Computed values

RbKTl2O2 [Cm, #8] by r2SCAN -> S_vib at 50 K 44.4 J/(mol K), S_vib at 100 K 102.6 J/(mol K), S_vib at 200 K 184.2 J/(mol K), S_vib at 298 K 238.8 J/(mol K), S_vib at 600 K 339.6 J/(mol K), S_vib at 1000 K 415.2 J/(mol K)
Mg2Ni3O8 [C2/m, #12] by r²SCAN+U -> CV at 50 K 13 J/(mol K), CV at 100 K 56 J/(mol K), CV at 200 K 156 J/(mol K), CV at 298 K 222 J/(mol K), CV at 600 K 292 J/(mol K), CV at 1000 K 312 J/(mol K)
Sr3P3N7 [P2/c] by r2SCAN -> CV at 50 K 36 J/(mol K), CV at 100 K 91 J/(mol K), CV at 200 K 164 J/(mol K), CV at 298 K 212 J/(mol K), CV at 600 K 281 J/(mol K), CV at 1000 K 307 J/(mol K)
Mg14AgAl [P4/mmm] by r2SCAN -> formation energy relative to the convex hull 36 meV per atom, crystal binding energy relative to isolated atoms 1.90 eV per atom, DOS at the Fermi level 0.37 per eV per atom, γ_band 14.1 mJ/(mol K²), crystal density 2.30 g/cm^3
CoPtPd2 [Pmm2, #25] by PBEsol+DMFT -> Sommerfeld coefficient γ 85.20 mJ/(mol K²)
Ni2PtIn [P4/mmm, #123] by r2SCAN -> formation energy relative to the convex hull 85 meV per atom, crystal binding energy relative to isolated atoms 4.57 eV per atom, DOS at the Fermi level 0.59 per eV per atom, γ_band 5.52 mJ/(mol K²), crystal density 12.72 g/cm^3, ΔHf (incl. SOC) -0.219 eV per atom
CoNiPt2 [P-1, #2] by PBEsol+DMFT -> Sommerfeld coefficient γ 71.24 mJ/(mol K²)
LaSb (lanthanum antimonide) [P4/mmm, #123] by r²SCAN+rVV10 -> formation energy relative to the convex hull 285 meV per atom, crystal binding energy relative to isolated atoms 4.75 eV per atom, DOS at the Fermi level 0.34 per eV per atom, γ_band 1.58 mJ/(mol K²), crystal density 7.22 g/cm^3, ΔHf (incl. SOC) -1.236 eV per atom; vs experiment: LaSb (Fm-3m): cohesive energy 913 kJ/mol (heats of formation), formation enthalpy -261.1 kJ/mol (300 K, direct-reaction isoperibol calorimetry); LaSb (NaCl type, Fm-3m): Sommerfeld coefficient 0.8 mJ/(mol K²)
Ag2Ga2Sn [P4/mbm] by r2SCAN -> formation energy relative to the convex hull 161 meV per atom, crystal binding energy relative to isolated atoms 2.78 eV per atom, DOS at the Fermi level 0.36 per eV per atom, γ_band 4.20 mJ/(mol K²), crystal density 8.04 g/cm^3, ΔHf (incl. SOC) 0.155 eV per atom
TiGe [Pnma, #62], on the lattice of ZrGe by PBEsol+DMFT -> Sommerfeld coefficient γ 1.332 mJ/(mol K²)
CrCo [Pm-3m, #221] by PBEsol+DMFT -> Sommerfeld coefficient γ 58.64 mJ/(mol K²)
YMg9Zn2 [I4_1/amd, #141] by r2SCAN -> formation energy relative to the convex hull 59 meV per atom, crystal binding energy relative to isolated atoms 1.93 eV per atom, DOS at the Fermi level 0.39 per eV per atom, γ_band 11.2 mJ/(mol K²), crystal density 2.79 g/cm^3
Sc5AgAu4 [P4/mmm] by r2SCAN -> formation energy relative to the convex hull 11 meV per atom, crystal binding energy relative to isolated atoms 4.41 eV per atom, DOS at the Fermi level 0.61 per eV per atom, γ_band 14.3 mJ/(mol K²), crystal density 9.55 g/cm^3, ΔHf (incl. SOC) -0.769 eV per atom
Sc4Hf4Zr [C2/m, #12] by r2SCAN -> formation energy relative to the convex hull 46 meV per atom, crystal binding energy relative to isolated atoms 5.21 eV per atom, DOS at the Fermi level 0.94 per eV per atom, γ_band 19.89 mJ/(mol K²), crystal density 7.79 g/cm^3, ΔHf (incl. SOC) 0.036 eV per atom
ScMgB4 [Immm, #71] by r2SCAN -> formation energy relative to the convex hull 5 meV per atom, crystal binding energy relative to isolated atoms 5.62 eV per atom, DOS at the Fermi level 0.17 per eV per atom, γ_band 2.40 mJ/(mol K²), crystal density 3.17 g/cm^3
Ca2MgPd2 [Immm] by r2SCAN -> formation energy relative to the convex hull 0.0 meV per atom, crystal binding energy relative to isolated atoms 3.47 eV per atom, DOS at the Fermi level 0.41 per eV per atom, γ_band 4.85 mJ/(mol K²), crystal density 4.65 g/cm^3
Ta6SnSb [Pm-3] by r2SCAN -> formation energy relative to the convex hull 0.0 meV per atom, crystal binding energy relative to isolated atoms 6.82 eV per atom, DOS at the Fermi level 0.74 per eV per atom, γ_band 14.00 mJ/(mol K²), crystal density 14.95 g/cm^3, ΔHf (incl. SOC) -0.139 eV per atom
TiV5Ga2 [P-4m2, #115] by r2SCAN -> formation energy relative to the convex hull 44 meV per atom, crystal binding energy relative to isolated atoms 4.47 eV per atom, DOS at the Fermi level 0.91 per eV per atom, γ_band 17.12 mJ/(mol K²), crystal density 6.36 g/cm^3
NiAgCu2(1 0 0) surface [I4/mmm, #139], 5.6 Å film by PBEsol+DMFT -> Sommerfeld coefficient γ 15.248 mJ/(mol K²)
Zr5Al3 [P-3m1] by a learned potential, harmonic, at constant volume, without any electrons' part, on a structure that the potential relaxed and DFT didn't -> harmonic heat capacity at 298 K by a learned potential 184.8 J/(mol K)
La2Pt6GeB [I4mm, #107] by r2SCAN -> formation energy relative to the convex hull 37 meV per atom, crystal binding energy relative to isolated atoms 6.16 eV per atom, DOS at the Fermi level 0.42 per eV per atom, γ_band 9.8 mJ/(mol K²), crystal density 13.94 g/cm^3, ΔHf (incl. SOC) -0.922 eV per atom
Y2ZrIn [P4/mmm] by r2SCAN -> formation energy relative to the convex hull 116 meV per atom, crystal binding energy relative to isolated atoms 4.34 eV per atom, DOS at the Fermi level 0.66 per eV per atom, γ_band 6.24 mJ/(mol K²), crystal density 5.94 g/cm^3
Cu7Ag [C2/m, #12] by r2SCAN -> formation energy relative to the convex hull 63 meV per atom, crystal binding energy relative to isolated atoms 3.70 eV per atom, DOS at the Fermi level 0.27 per eV per atom, γ_band 5.12 mJ/(mol K²), crystal density 9.39 g/cm^3
W3Mn [Fm-3m] by PBEsol+DMFT -> Sommerfeld coefficient γ 15.472 mJ/(mol K²)